rhombohedral NaZnSc(SO<sub>4</sub>)<sub>3</sub> (space group R3c) by DFT-r2SCAN → calculated min. direct gap 4.95 eV
orthorhombic strontium tetraborate (space group Pmn2<sub>1</sub>) by DFT-HSE06 → calculated min. direct gap 9.56 eV, calculated SOC-corrected band gap 9.18 eV, calculated density 4.02 g cm⁻³, E<sub>hull</sub> (compound itself excluded from the hull) -6 meV per atom [measured: optical gap = 10.33 eV (orthorhombic Pmn21, optical absorption edge), density = 4 g/cm³]
orthorhombic Ag<sub>3</sub>PTe<sub>4</sub> (space group Pmn2<sub>1</sub>) by r2SCAN+rVV10 → calculated min. direct gap 0.17 eV, calculated SOC-corrected band gap 0.06 eV
orthorhombic K<sub>3</sub>Hg(NO<sub>2</sub>)<sub>4</sub>(NO<sub>3</sub>) (space group Pnma) by DFT-HSE06 → calculated min. direct gap 4.23 eV, calculated SOC-corrected band gap 4.22 eV, calculated smallest same-k valence-to-conduction gap with SOC 4.22 eV